Simulation summary

Formula & Space group & Case & Method & Remark & E$_{f}$ [eV atom⁻¹] & expt. \\
\hline
cubic Lu$_{2}$O$_{3}$ & - & - & revPBE+D3 & - & -3.5 & formation enthalpy = -1880 kJ/mol (C-type cubic (bixbyite), 298 K) \\
In$_{7}$P$_{2}$As$_{3}$Sb$_{2}$ & R3m, No. 160 & - & PET-OMAD-S+D3(BJ) (machine-learned potential) & - & -0.1 & - \\
Zr$_{6}$GaN & R$\bar{3}$, No. 148 & - & DFT-HSE06 & doubtful: it includes the strain energy of another functional's geometry & -0.6 & - \\
CaPd$_{2}$Zn$_{2}$ & I4/mmm, No. 139 & - & DFT-r2SCAN & - & -0.6 & - \\
Ge$_{4}$S$_{5}$ & P$\bar{3}$m1, No. 164 & - & r2SCAN+rVV10 & - & -0.2 & - \\
TlTeF5 & Pnma & - & r2SCAN+rVV10 & - & -2.2 & - \\
Zr$_{2}$TiSe$_{4}$ & C2/m, No. 12 & - & DFT-r2SCAN & - & -1.5 & - \\
NbW$_{2}$Se$_{2}$S$_{3}$Cl & Pm, No. 6 & - & r2SCAN+rVV10 & - & -1.0 & - \\
Sr$_{2}$NiPuO$_{6}$ & P2$_{1}$/c, No. 14 & - & r2SCAN+U & - & -2.7 & - \\
ScHfIrPtSb$_{2}$ & Pmm2, No. 25 & - & r2SCAN+rVV10 & - & -1.2 & - \\
Al$_{3}$VO$_{6}$ & Cm, No. 8 & - & DFT-PBEsol & - & -2.9 & - \\
Nb$_{2}$O$_{2}$IBr$_{3}$ & P1, No. 1 & - & r2SCAN+rVV10 & - & -1.9 & - \\
Cs$_{2}$SF$_{4}$Cl$_{2}$ & I4/m, No. 87 & - & DFT-HSE06 & - & -1.7 & - \\
ZrNb$_{2}$Co$_{9}$ & R$\bar{3}$m, No. 166 & - & DFT-r2SCAN & - & -0.1 & - \\
ZnCd5Se3Te3 & Pm & - & PET-MAD-S 1.6 (machine-learned potential) & - & -0.6 & - \\
Ba$_{2}$(CN$_{2}$)F$_{2}$ & Cmce, No. 64 & - & DFT-r2SCAN & - & -2.3 & - \\
Ti$_{4}$InPb & C2/m, No. 12 & superlattice period 2 + 2 & PET-OMat-S (machine-learned potential) & - & -0.1 & - \\
ScMgAg4 & Cmmm & - & DFT-r2SCAN & - & -0.2 & - \\
Al$_{4}$N$_{2}$PAs & P3m1, No. 156 & - & SevenNet-l3i5 (machine-learned potential) & - & -0.6 & - \\
CuPd$_{3}$F$_{9}$ & Cc, No. 9 & - & DFT-r2SCAN & - & -1.4 & - \\
PtCu2Au3 & C2/m & - & DFT-r2SCAN & - & -0.1 & - \\
Yb2CoH5 & I4mm & - & DFT-r2SCAN & - & -0.6 & - \\
Mg$_{4}$Au$_{2}$In$_{5}$ & P2/m, No. 10 & - & DFT-r2SCAN & - & -0.3 & - \\
rock salt PbTe & Fm$\bar{3}$m, No. 225 & - & vdW-DF2 & - & -0.5 & formation enthalpy = -70.6 kJ/mol (at 298 K) \\
Mg$_{2}$Ag$_{12}$Ga$_{7}$ & P$\bar{3}$, No. 147 & - & DFT-r2SCAN & - & 0.0 & - \\
AgCo$_{2}$F$_{6}$ & P$\bar{1}$, No. 2 & - & r2SCAN+U & - & -2.0 & - \\
MgTiTa & P4/nmm, No. 129 & - & DFT-r2SCAN & - & 0.1 & - \\
Zr$_{3}$Cu$_{3}$Al$_{2}$ & P6$_{3}$/mcm, No. 193 & - & DFT-r2SCAN & - & -0.3 & - \\
TaMn5Al4 & P4/mmm & - & DFT-r2SCAN & doubtful & -0.2 & - \\
ordered Sr$_{0.8}$Ca$_{0.2}$O & I4/m, No. 87 & - & DFT-PBEsol & - & -2.8 & - \\
Ag5(BF4)F4 & I-4 & - & DFT-r2SCAN & - & -1.7 & - \\
chalcopyrite AgGaSe$_{2}$ & I$\bar{4}$2d, No. 122 & - & r2SCAN-L & - & -0.5 & formation enthalpy = -239.4 kJ/mol (298 K, EMF) \\